Simulation summary

Crystal  Symmetry  Case  Method  Remark  Result  lab value
half-Heusler SnNiTi  -  element: Sn  PBEsol, harmonic  -  softest optical mode frequency at q = 0 in GGA-PBEsol (negative if unstable) 226 1/cm; PBEsol wavenumber of the highest mode at q = 0 with no LO-TO correction 255 1/cm; lowest phonon frequency at cell-doubling q-points (PBEsol, negative if imaginary) 107 1/cm; most negative imaginary-mode wavenumber calculated with the PBEsol functional (0 if none) 0 1/cm; highest phonon frequency calculated with PBEsol 289 1/cm; average phonon frequency (PBEsol) 198 1/cm  highest zone-centre phonon = 255 cm⁻¹ (Raman spectroscopy)
SnPtS  Pmn2₁  -  r²SCANh  -  net magnetization 0.00 Bohr magnetons per atom  -
Cu2O, doped with 10^19.8 cm⁻³ Na, grown at 1100 °C with anion share 1 and 10^−2 bar of hydrogen, annealed at 650 °C  -  -  HSE06 with PBEsol spin-orbit and vibrational shifts  hydrogen from H2 or its compound with the anion, whichever gives it the lower chemical potential  acceptor binding energy 0.145 eV  -
C  -  two-dimensional (2D) nanosheet, in-plane εxx = εyy = +1%  LDA  -  strain energy 6.798 meV/atom; mean in-plane stress (σxx + σyy)/2 (negative in compression) 4.112 N/m  -
La3NSe3  Pnma  gap: G0W0, wavelength: 589, thickness: 500  r²SCAN  -  calculated EP at the smallest direct gap 0.00 eV  -
NiScSe  Pnma  no spin  r²SCAN  -  calculated density 6.59 g/cm^3; atomisation energy per atom 4.61 eV/atom; total density of states (TDOS) at EF 0.752 per eV per atom  -
PdBeF₆  P1̄  -  r²SCAN+rVV10  -  calculated density 4.25 g/cm^3; energy relative to competing phases 32 meV/atom; atomisation energy per atom 3.86 eV/atom  -
SrLiPo₃  C222₁  -  r²SCAN+rVV10  -  ΔHf -0.88 eV/atom  -